Calculated properties

[r²SCAN+rVV10] nevskite (BiSe): energy of formation = -0.36 eV per atom [measured: formation enthalpy = -46.1 kJ/mol (298.15 K)]
[r²SCAN with HSE06 band edges] pyrite-type RuS2 (No. 205), P(S) defect, in the growth limit that most favours this defect (remark: further charges may be stable): formation energy with Fermi level at valence band top (charge 0) = 1.93 eV, formation energy with Fermi level at valence band top (charge -1) = 1.99 eV
[AM05] CoGaGe, slab cut parallel to the (110) plane, film thickness ~10 Å, plane indexed on the ordered lattice, Fe replacing the outermost Co atoms: net moment = 0.21 μB per atom
[r2SCAN meta-GGA] CrON (C2/m), at 300 K: lattice thermal conductivity within one 100 nm grain (a) = 21 W/(m K), lattice thermal conductivity within one 100 nm grain (b) = 20 W/(m K), lattice thermal conductivity within one 100 nm grain (c) = 24 W/(m K)
[r²SCAN+rVV10] C8H8N2O2S4Zn (No. 2): energy of formation = -0.10 eV per atom
[r²SCAN+rVV10] AcCeCs2Se4 (No. 10): volume = 36.6 Å³ per atom
[HSE06 hybrid DFT] AgZn2GaSe4 (I-42m), (110) surface, ending in AgGaSe2 over Se, from the bulk band edges: surface ionization energy = 6.09 eV
[r2SCAN meta-GGA] Cd6S2SeTe3 (No. 8), biaxial ε_∥ = -2%, (001) plane: longest distance from Te to its first shell of neighbours = 2.875 Å, strain normal to the (001) plane = 2.559 %
[HSE06+D3(BJ)] MoS3TaTe (No. 156), biaxial ε_∥ = +1%, (0001) plane: net moment = 0.14 μB per atom
[r2SCAN meta-GGA] Au4La5Zn (No. 123): wavelength (dip in reflectance) = 720 nm, reflectance (dip in reflectance) = 57 %
[r²SCAN+rVV10] K3Ce2PaSe6 (C2/m): sizes of spin moments (with spin-orbit coupling, Ce) = 1.12 μB, sizes of spin moments (with spin-orbit coupling, Pa) = 1.14 μB, net spin moment (with spin-orbit coupling) = 3.88 μB per formula unit
[PBE0] GaN, biaxial ε_∥ = +3%, (10-10) plane: volume = 11.8 Å³ per atom [measured: unstrained GaN (P63mc): volume = 11.52 Å³/atom (diffraction)]
[r2SCAN meta-GGA] CuO2Sr (No. 63): mean linear thermal expansion at 300 K = 11.4 ppm/K, fully quasi harmonic thermal expansion at 300 K = 12.0 ppm/K, mean Gruneisen parameter at 300 K = 1.25, thermal pressure at 300 K = 3.1 MPa/K, zero point swelling = 0.74 % of volume, volume at 300 K = 14.44 Å³/atom
[rVV10] InSb5Se4Te5 (Cm): volume = 31.5 Å³ per atom
[r2SCAN meta-GGA] MgMnTe2 (No. 122): largest atomic moment = 4.38 μB, magnetisation = 0.00 T, lead of parallel spins over the best other order = -52 meV per magnetic atom
[r²SCAN+rVV10] KInTe2 (I4/mcm), at 300 K: median free path (heat carriers) = 22 nm, median speed (heat carriers) = 1.5 km/s, median lifetime (heat carriers) = 13 ps
[r2SCAN meta-GGA] Ba3Ca4Sn4 (No. 71): shear modulus = 21.2 GPa, Young's modulus = 51.7 GPa, Poisson ratio = 0.22, density = 4.31 g/cm³, hydrostatic bulk modulus = 30.4 GPa, universal anisotropy index = 0.51
[PET-OMAD-S (machine-learned potential)] Ca2Rh2Zn (No. 71): shear modulus (Hill average) = 28.33 GPa, Young's modulus (Hill average) = 76.18 GPa, Poisson's ratio (Hill average) = 0.344, longitudinal speed of sound in a polycrystal = 4.486 km/s, transverse speed of sound in a polycrystal = 2.185 km/s, elastic Debye temperature = 270.8 K
[r²SCAN+rVV10] MnPSe3 (No. 148): electrons per atom (filled shells, Mn 3d) = 5.3, band centre from the valence band top (filled shells, Mn 3d) = -2.83 eV, electrons per atom (filled shells, P 3p) = 3.0, electrons per atom (filled shells, Se 4p) = 4.5, band centre from the valence band top (filled shells, Se 4p) = -2.88 eV
[sX-LDA] Fe2Mg2OTe3 (No. 115), moments aligned ↑↑↓↓: largest spin moment on one atom = 3.777 μB
[r2SCAN meta-GGA] NiPd2Te4 (No. 12): theoretical band gap = 0.00 eV
[r2SCAN meta-GGA] BaCa2Zn3 (No. 123): states at the Fermi level per eV per atom of its element (Ba 5d) = 0.90, states at the Fermi level per eV per atom of its element (Ca 3d) = 0.64, states at the Fermi level per eV per atom of its element (Zn 3d) = 0.005
[r²SCAN+rVV10] Fm-3m TaN(100) on R-3m LaCuO2(01-12): shortest distance across = 2.06 Å, interface dipole = 0.642 eV
[r2SCAN meta-GGA] FeZn2Zr6 (No. 189), (11-20) surface, terminated by Zr over 2 Zr: work function = 3.65 eV
[r²SCAN+rVV10 with HSE06 band edges] In3Sc3Se8Zr (No. 166), Tm(In) defect, in the growth limit that most favours this defect (remark: further charges may be stable): formation energy with Fermi level at valence band top (charge +2) = 1.78 eV, formation energy with Fermi level at valence band top (charge +1) = 1.90 eV
[r2SCAN meta-GGA] CuI3NaO9 (No. 2): energy of formation = -0.60 eV per atom
[DFT (PBEsol)] LiRbSe (No. 129), (100) surface, slab thickness = 6.8 Å: mean distance to the nearest neighbour = 2.804 Å, distance between the film's outermost nuclei = 4.795 Å, shortest distance between two atoms = 2.481 Å
[BLYP] BeMg3Te4 (No. 215): lowest optical phonon at the zone centre (negative if imaginary) = 65.05 cm⁻¹
[DFT-LDA] cubic perovskite O3SrTi: theoretical smallest direct gap = 2.178 eV [measured: smallest direct gap = 3.75 eV (perovskite, ellipsometry)]
[r2SCAN meta-GGA] amorphous Ga2O3, interstitial Cu, mean over sites, Fermi level at the valence band's top, against fcc Cu (remark: the same calculation in HSE06 failed its lab check; a learned potential made the glass; only 1 of 6 sites gave a value): formation energy (charge 0) = 3.63 eV
[HSE06 hybrid DFT] Bi4Ti3O12 (I4/mmm), at 7.5 GPa: theoretical smallest direct gap = 3.890 eV
[rVV10] Al4Fe6HfMn (No. 12) (remark: doubtful: it includes the strain energy of another functional's geometry): energy of formation = -0.25 eV per atom